First-principles data

crystal  space group  system  functional  remark  result  experiment
orthorhombic yttrium germanide (Y2Ge)  Cmcm  -  r²SCAN+rVV10  -  volume 26.3 Å³/atom  -
A15 Nb3Au  -  (111) in-plane biaxial strain of +3%  HISS  -  volume 18.0 Å³/atom  unstrained Nb3Au (Pm-3n): volume = 17.56 Å³/atom (diffraction)
tetragonal ScCmO4  P4/mmm  -  r2SCAN  -  site moments (Cm) 5.47 μB; site moments (O) -0.24 μB  -
6H-cadmium diiodide  P3m1  -  r²SCAN+rVV10  -  bulk modulus 19 GPa  CdI2 (CdI2 type, P-3m1): bulk modulus = 18.04 GPa (298 K, isothermal, Hill average from single-crystal constants, Brillouin scattering)
triclinic magnesium manganese oxide (MgMn4O8)  P-1  -  r²SCAN+U  -  field gradient Vzz (Mg) -1.06 ×10²¹ V/m²; field gradient's asymmetry (Mg) 0.99; quadrupole coupling size (Mg) 5.09 MHz; highest NQR line (Mg) 1.35 MHz  -
C8H24MnN2Se10Sn4  I-4  -  r²SCAN+rVV10  -  elastic constant (C11) 24.2 GPa; elastic constant (C12) 7.1 GPa; elastic constant (C13) 12.3 GPa; elastic constant (C33) 18.7 GPa; elastic constant (C44) 10.7 GPa; elastic constant (C66) 7.4 GPa  -
rhombohedral lanthanum gold oxide (LaAuO2)  R-3m  -  G0W0 with the Bethe-Salpeter equation (from r²SCAN)  -  energy of the lowest direct exciton by G0W0 and the Bethe-Salpeter equation 3.82 eV; calculated binding energy of the exciton that the optical gap counts 0.34 eV  -
P3221 SiO2(01-11) on Pmc21 ScAlN2(110) [wurtzite (10-10)]  -  -  r²SCAN+rVV10 with HSE06 band edges  -  valence offset (film less substrate) -3.34 eV; conduction offset (film less substrate) 0.31 eV  -
triclinic C16H22STi  P-1  -  r²SCAN+rVV10  -  electrons per atom (filled shells, Ti 3d) 2.4; band centre from the valence band top (filled shells, Ti 3d) -1.61 eV; electrons per atom (filled shells, C 2p) 3.2; electrons per atom (filled shells, H 1s) 0.7; band centre from the valence band top (filled shells, H 1s) -5.57 eV; electrons per atom (filled shells, S 3p) 4.4  -
Fm-3m Ag(110) on Pnnm InS(010)  -  -  r²SCAN+rVV10  this method failed a lab check: work of separation  work of separation 1.15 J/m²  -
trigonal ordered Ge0.125Si0.875O2  P3121  -  r2SCAN  signs depend on the cell's orientation  electrons' part of the Pockels coefficient (r11) -0.32 pm/V; electrons' part of the Pockels coefficient (r41) 0.00 pm/V  -
BaGa2Te4  Cccm  -  r²SCAN+rVV10  -  density 5.35 g/cm³; energy above competing phases -47 meV/atom; cohesive energy 3.55 eV/atom  -